Within r2SCAN+rVV10, CrNb₄S₈ (space group #194) is found to have a computed band gap of 0.00 eV.
Within GGA-PBEsol, Ba₄GeSe₄SiTe₄ (space group #6) is found to have a computed band gap of 0.59 eV.
Within HISS, W3Mo2S6Se4 (space group Cm) is found to have a computed band gap of 1.59 eV.
Within HSE, AlLaN₂ (space group #122) is found to have a computed band gap of 3.24 eV.
Al₆LaY₂ (space group #191) was studied in r²SCAN, where its computed band gap equals 0.00 eV.
Within HSE, LiO₅SiTa (space group #14) is found to have a computed band gap of 5.53 eV.
Within GGA-PBEsol, FeHfIr₆ (space group #225) (remark: not the ground state) is found to have a computed band gap of 0.00 eV.
N₂WZr (space group #123) was studied in r²SCAN, where its computed band gap equals 0.00 eV.
Within TASK, O₂Pb (space group #62) (ε_biax = +0.75% in the (010) plane) (remark: doubtful: the gap is so narrow that the bands may be crossed or inverted) is found to have a computed band gap of 0.11 eV. When unstrained O2Pb (β, P42/mnm) is measured, the optical gap is 1.7 eV.
Li₅O₅Ru (space group #12) was studied in HSE, where its computed band gap equals 2.77 eV.
Within HSE06+D3(BJ), PtS₄Se₂Ti₂ (space group #156) (fixed Hf₂PtS₄Se₂ cell) is found to have a computed band gap of 0.43 eV.
ZnGa2Te2S2 (space group P1) was studied in HSE, where its computed band gap equals 2.39 eV.
Within HSE12, GeIr (space group #216) is found to have a computed band gap of 0.00 eV. In the lab, GeIr (Pnma) shows a band gap of 0 eV (a metal, no gap).
Within HSE, CsSe₂Yb (space group #194) is found to have a computed band gap of 1.62 eV.
Li₄O₅Te (space group #2) was studied in DD-r2SCANH with spin-orbit coupling, where its computed band gap equals 6.74 eV.
the (1 1 0) half-Heusler AsCdNa surface (9.2 Å thick layer) was studied in r2SCAN+rVV10, where its computed band gap equals 0.57 eV.